Simulation summary

With DFT-HSE06, we obtain for K4NaCu3F12 [Im-3m, No. 229] a calculated electronic band gap of 1.15 eV.
With B1WC, we obtain for Cs2LiYI6 [Fm-3m, No. 225] (uniaxial strain ε = +1% along [110]) a calculated electronic band gap of 3.99 eV.
Calculations on La2Pd2PAsO2 [P4mm] with MS-B86bl yield a calculated electronic band gap of 0.00 eV.
Calculations on HfCl4 [P2/c, No. 13] with SCAN yield a calculated electronic band gap of 4.30 eV.
Calculations on Zn4SSePo2 [I-42m, No. 121] with DFT-r2SCAN yield a calculated electronic band gap of 0.56 eV.
With DFT-HSE06, we obtain for Mn3Pt2Ni5 [Pmmm, No. 47] a calculated electronic band gap of 0.00 eV.
With DD-RSH-CAM with spin-orbit coupling, we obtain for 1T-ZrS2 [P-3m1, No. 164] (using the r2SCAN-rVV10 relaxed structure) a calculated electronic band gap of 1.84 eV. In the lab, it shows a band gap of 1.82 eV.
Calculations on Mn3In2Cl8 [R-3m, No. 166] with DFT-HSE06 yield a calculated electronic band gap of 3.83 eV.
Calculations on Sr2La2MgRuO8 [P4/mmm, No. 123] with DFT-HSE06 yield a calculated electronic band gap of 0.00 eV.
Calculations on CuNiF6 [R-3, No. 148] with DFT-r2SCAN yield a calculated electronic band gap of 0.00 eV.
With DD-r²SCANH, we obtain for BaB2PbO6 [R-3, No. 148] (+1% biaxial strain parallel to (10-10)) a calculated electronic band gap of 4.78 eV.
Calculations on Ti4PdAg [P4/mmm, No. 123] with DFT-r2SCAN yield a calculated electronic band gap of 0.00 eV.
With DFT-HSE06, we obtain for NiAl2 [I4/mcm, No. 140] a calculated electronic band gap of 0.00 eV.
With DFT-HSE06, we obtain for a chemically disordered alloy of Sr3V1.75Ti0.25O7 [I4/mmm, No. 139] a calculated electronic band gap of 2.28 eV.
With DFT-HSE06, we obtain for AgZnPO4 [P63, No. 173] a calculated electronic band gap of 3.76 eV.
With DFT-HSE06, we obtain for Cs4Mg3F10 [Cmce, No. 64] a calculated electronic band gap of 8.54 eV.
Calculations on RbBaVF6 [P3m1, No. 156] with r²SCAN+U yield a calculated electronic band gap of 1.88 eV.
With DFT-HSE06, we obtain for ordered InP0.5As0.5 [R3m, No. 160] ((0001) plane strained biaxially by +3%, remaining dimensions unchanged) a calculated electronic band gap of 0.40 eV.
With DFT-HSE06, we obtain for BaCrS3 [Pnma, No. 62] a calculated electronic band gap of 0.00 eV.
With r²SCAN+rVV10, we obtain for Rb2LiCrS4 [Fddd, No. 70] a calculated electronic band gap of 0.00 eV.
Calculations on In(SO4)(OH) [C2/c, No. 15] with DFT-HSE06 yield a calculated electronic band gap of 5.38 eV.
Calculations on W3Ru [Pm-3n] with HSEsol+SOC yield a calculated electronic band gap of 0.00 eV.
With DFT-r2SCAN, we obtain for CrV3Se6 [R3, No. 146] a calculated electronic band gap of 0.00 eV.
Calculations on CsPu2F7 [Cmmm, No. 65] with DFT-HSE06 yield a calculated electronic band gap of 3.89 eV.
Calculations on SrCa7Mn6Fe2O24 [Amm2, No. 38] with DFT-HSE06 yield a calculated electronic band gap of 0.00 eV.
With DFT-HSE06, we obtain for chalcopyrite LiAlTe2 a calculated electronic band gap of 3.08 eV.
Calculations on SrTa2O6 [P4/mmm, No. 123] with DFT-HSE06 yield a calculated electronic band gap of 3.63 eV. As measured, SrTa2O6 (Pnma) has a band gap of 4.4 eV (powder, diffuse-reflection absorption spectroscopy).
Calculations on Sr6Si2O [P21/c, No. 14] with DFT-r2SCAN yield a calculated electronic band gap of 0.40 eV.
With DFT-HSE06, we obtain for FrRa2Co2F9 [R3m, No. 160] a calculated electronic band gap of 5.15 eV.
With WC, we obtain for SrSnO3 [Imma, No. 74] (+2% biaxial strain parallel to (100)) a calculated electronic band gap of 1.48 eV. Experimentally, unstrained SrSnO3 (Pnma) has a band gap of 3.93 eV.
With r²SCAN+rVV10, we obtain for BiGa2O5 [P21/c, No. 14] a calculated electronic band gap of 0.35 eV.
With DFT-HSE06, we obtain for wurtzite-stannite Cu2MgSiS4 a calculated electronic band gap of 3.07 eV. Experimentally, it has an optical gap of 3.2 eV (at an unstated temperature, by diffuse reflectance).